First-principles data

## VP3O9 (P212121)
r2SCAN+U results
effective mass of electrons along the crystallographic a axis: 21 m_e

## C4H8Li2O8 (P-1, #2)
r2SCAN+rVV10 results
electron effective mass m* (in-plane): 6.6 m_e
m*_DOS (electrons): 5.9 m_e
effective DOS N_c (T = 300 K): 3.6e+20 cm⁻³
spacing of the two lowest CBs: 0.23 eV
m_h*: 3.4 m_e
in-plane hole mass: 4.1 m_e

## MnPt (P4/mmm, #123)
DFT-r2SCAN results
density: 14.11 g/cm³
energy relative to competing phases: -173 meV/atom
E_coh: 5.21 eV per atom
N(E_F): 0.09 per eV per atom

## Ba6Sc2Al4O15 (P2/c, #13), V_Ba, Wyckoff site 4g, x = 0.03, y = 0.25, z = 0.59, growth conditions minimizing the defect's E_form
r2SCAN with HSE06 band edges results
remark: further charges may be stable
formation energy with the Fermi level at midgap: 0.88 eV

## C2/m tantalum ditelluride (20-1) contact to I4/mmm Sr4As2O (001)
r2SCAN+rVV10 with HSE06 band edges results
remark: this method failed a lab check: a barrier's change between two metals on one substrate
Φ_Bn: 1.40 eV
Φ_Bp: 0.348 eV

## ErBi (Fm-3m)
r2SCAN+rVV10 results
erbium 5d density of states at the Fermi energy per eV per erbium atom: 0.14
bismuth 6s density of states at the Fermi energy per eV per bismuth atom: 0.001
bismuth 6p density of states at the Fermi energy per eV per bismuth atom: 0.080

## diamond-cubic Ge (Fd-3m), As on Ge's site next to N on Ge's site
DFT-HSE06 results
net spin magnetic moment m_s at defect charge 0: 0 Bohr magnetons

## HfNbAg (100) (P4/nmm, #129), film thickness 8.5 Å
HSEsol+SOC results
DOS within ~0.2 eV of E_F: 0.635 states/eV per atom

## Ru5Rh (C2/m, #12), under biaxial strain of -2.4% in the (001) plane
DFT-r2SCAN results
DOS within ~0.4 eV of E_F: 0.815 states/eV per atom
mean in-plane stress σ_∥ (positive = tensile): -16.99 GPa

## Ag2Bi2S3Se (C2, #5)
DFT-PBEsol results
formation energy from the elements: -0.23 eV per atom

## LiMoF4 (P2_1/c, #14)
DFT-HSE06 results
largest magnitude of the magnetisation integrated over one Mo-centred atomic sphere: 1.70 Bohr magnetons

## Ni2O(SO4) (C2/m, #12)
r2SCAN+U results
bulk modulus B: 77 GPa

## CO2-III (Cmce, #64), 4 GPa
DFT (LDA) results
V/N: 10.5 Å³ per atom
experiment: CO2 (Pa-3) at ambient pressure: volume 14.82 Å³/atom (150 K, diffraction)

## C18H38Cl4CrO4Zn2 (P-1, #2)
r2SCAN+rVV10 results
formation energy from the elements: -0.35 eV per atom

## Sr2ScGaS5 (Cmc2_1, #36), 600 K
DFT-r2SCAN results
phononic part of the thermal conductivity for heat flow along the crystallographic a axis: 2.2 W/(m·K)
lattice thermal conductivity κ_l in the b direction: 0.79 W/(m·K)
κ_L,c: 0.95 W/(m·K)

## CaTa2O6 (Fm-3m)
DFT-r2SCAN results
E above hull: 119 meV/atom
E_coh: 7.07 eV per atom
density: 6.80 g/cm³
ΔH_f (incl. SOC): -3.169 eV per atom